## CaFe2O4 (Pmmn)
r²SCAN+U results
electron effective mass for density of states calculations: 4.2 m0
effective density of states in the conduction band at 300 K: 2.2e+20 per cm³
E(next same-spin CB) − E(lowest CB): 0.08 eV
hole effective mass: 1.9 m0
hole DOS mass m_dh: 3.6 m0
valence-band effective DOS at 300 K: 1.7e+20 per cm³

## hexagonal SnNi3, +2.4% uniaxial strain along [1-100]
r²SCAN+SOC results
volume per atom: 12.6 Å3/atom
lab value: unstrained SnNi3 (P63/mmc): volume 12.89 Å³/atom (diffraction)

## 4H-silicon carbide, sulfur replacing carbon complexed with interstitial carbon
r2SCAN meta-GGA results
remark: S_C–C_i(0) has rearranged away from the named sites
complex binding energy (S_C⁺¹ + C_i⁻¹ ⇌ (S_C-C_i)⁰, positive if bound): 2.39 eV

## ZnSiP (C2/m, no. 12)
r²SCAN + SOC results
remark: The undoped crystal's own electrons and holes change the coefficient by 10 μV/K or more up to 10¹⁹ per cm³ at 300 K, up to 10²⁰ at 600 K and up to 10²⁰ at 900 K, and the second set's often at heavier doping and lower temperature too. Those values, of which some even have their sign reversed, hang on the overlap, and on giving electrons and holes the same relaxation time. r2SCAN can close a real gap. HSE06 gives these bands a gap of 0.37 eV
n_i(300 K): 7.1e+18 per cm³
n_i(600 K): 1.9e+19 per cm³
n_i(900 K): 3.8e+19 per cm³

## carbon diselenide (P42/mnm, no. 136)
HSE06+D3 results
remark: doubtful
hole effective mass m_h* harmonically averaged over directions: 0.908 m0

## Zn2Au2Mg3P4 (P-3m1, no. 164)
r2SCAN meta-GGA results
density: 6.02 g cm⁻³

## CoIrTi2 (R-3m, no. 166)
HSE12s results
net magnetization: 0.00 Bohr magnetons per atom

## niobium monosulfide (P-6m2, no. 187)
rev-vdW-DF2 results
lowest optical-branch frequency at the BZ center (negative for an imaginary mode): 353.9 cm^-1

## gadolinium niobate (P2/c, no. 13)
r²SCAN shifted to the HSE06 gap results
principal refractive index at 589 nm (axis inclined 11° to c): 2.11
b-axis refractive index at 589 nm: 2.14
index of refraction at 17° to the a-axis for a wavelength of 589 nm: 2.26

## NaVF4 (P21/c)
r²SCAN+U results
AFM ordering temperature (T_N): 11 K
T_ord (mean field): 25 K
Curie–Weiss θ: -8.1 K
energy width of the spin-wave spectrum: 8.1 meV
fastest spin-wave speed: 2.4 km s⁻¹

## TaNbWRu (F-43m)
r2SCAN meta-GGA results
Drude plasma energy ħΩ_p: 3.97 eV
root-mean-square Fermi velocity: 6.12 ×10⁵ m/s
product of resistivity and mean free path: 20.3 ×10⁻¹⁶ Ω m²

## ordered Ba0.5Sr0.5F2 (P4/mmm, no. 123)
r2SCAN meta-GGA results
shear modulus G: 29.8 GPa
Young's modulus E: 77.7 GPa
Poisson's ratio σ: 0.31
density: 4.64 g cm⁻³
K: 66.8 GPa
Ranganathan–Ostoja-Starzewski anisotropy index: 0.01

## Sn4Ni2Y3 (C2/m, no. 12)
r2SCAN meta-GGA results
interband ε_2 averaged over 800–2500 nm: 33

## NiFeB2O6 (R-3, no. 148)
HSE06 hybrid DFT results
calculated bandgap E_g for a single spin orientation: 3.42 eV

## Al6CuRu3 (Amm2, no. 38), (010) face, 6.5 Å film
r2SCAN meta-GGA results
DOS within ~0.2 eV of E_F: 0.410 states/eV per atom

## BaSr2Cd4 (Immm)
r2SCAN meta-GGA results
absorption cross section per unit volume of a small sphere in water from 400 to 700 nm: 48 μm²/μm³
absorption cross section per unit volume of a small sphere in water from 700 to 1350 nm: 6.1 μm²/μm³